DFT results

Compound  Symmetry  System  measured  Theory  Remark  Atomic volume [Å3/atom]
C₆H₁₄N₄O₆  P2₁/c  +4.5% biaxial strain parallel to (100)  unstrained C6H14N4O6 (P21/c): volume 9.43 Å³/atom (297 K, diffraction)  PET-MAD-S 1.6+D3(BJ) (machine-learned potential)  -  8.9
LuNiO3  Pnma  -  LuNiO3 (P21/c): volume 10.31 Å³/atom (diffraction)  r2SCAN  -  10.2
CuNiZn2Ge  P2/m  1 + 1 superlattice  -  MACE-MPA-0 (machine-learned potential)  -  14.5
Tl₂SeF  P4/nmm  -  -  r²SCAN+rVV10  -  26.2
Ba2AuSb2  C2/m  -  -  r²SCAN+rVV10  -  34.2
TiNb₃C₂P₂  P3m1  -  -  r2SCAN  -  13.4
BaAu₅Sn₂  Immm  -  -  r2SCAN  -  23.5
FeAsS  Pmn2₁  -  FeAsS (P-1): volume 14.54 Å³/atom (diffraction)  r2SCAN  -  14.7
marcasite-type CuSe₂  -  -  volume 19.43 Å³/atom (diffraction)  r2SCAN  -  19.6
BiTeF  P3m1  -  -  vdW-DF3-opt2  -  25.0
CsLaCo₂Br₈  R3̄  -  -  r²SCAN+U+rVV10  -  33.2
Ta5WMn4  P4/mmm  at 3 GPa  -  r²SCAN+rVV10  -  14.4
ZrMo₂SiC₄  P3m1  +1% biaxial strain parallel to (112̄0)  -  PET-OMAD-S (machine-learned potential)  -  12.9
HfPt₃S₈  P3̄m1  -  -  MACE-MPA-0+D3(BJ) (machine-learned potential)  -  19.0
HOF  P2₁2₁2₁  -  -  r²SCAN+D3(BJ)  doubtful: two programs disagree under rVV10  9.1
PtAg₅Au₄  P4/mmm  -  -  r2SCAN  -  17.1
Ba₃Sr₄Sn₄  Immm  -  -  r2SCAN  -  40.9
Au10Ga2Bi  P-1  -  -  r2SCAN  -  19.2
PbSe  I4̄3m  -  PbSe (Fm-3m): volume 28.67 Å³/atom (298 K, diffraction)  PET-MAD-S 1.6 (machine-learned potential)  -  60.0
CrCoB  Fmmm  -  -  r2SCAN  -  9.2
Mo₃As  Pm3̄n  -  -  PET-OMat-S (machine-learned potential)  -  15.2
LaRh₂Cu₂B  Cmm2  -  -  r2SCAN  -  15.0
CuGaSe₀.₇₅S₁.₂₅  I4̄2d  random substitutional alloy  -  r2SCAN  -  19.7
AgMgAlCl₆  P3̄1c  -  -  r2SCAN  -  22.2
ScCoAl₄  Pmma  -  -  r2SCAN  -  15.8
BaAu₂SiSeS₃  P1  -  -  r²SCAN+rVV10  -  24.8
Ba₄Se₃  R3̄m  -  -  r²SCAN+rVV10  -  41.3
Rb₃Lu(BO₃)₂  P3̄m1  -  -  r2SCAN  -  15.7
MgZn2CdS2Se2  Pm  -  -  HSE06  -  23.6
Cd5SSeTe3  R3m  +0.8% uniaxial strain along [0001]  -  PBEsol  -  31.0
SrInAl  C2/m  -  -  r2SCAN  -  27.4
AgHfZn₄  P6/mmm  -  -  PBEsol  -  15.6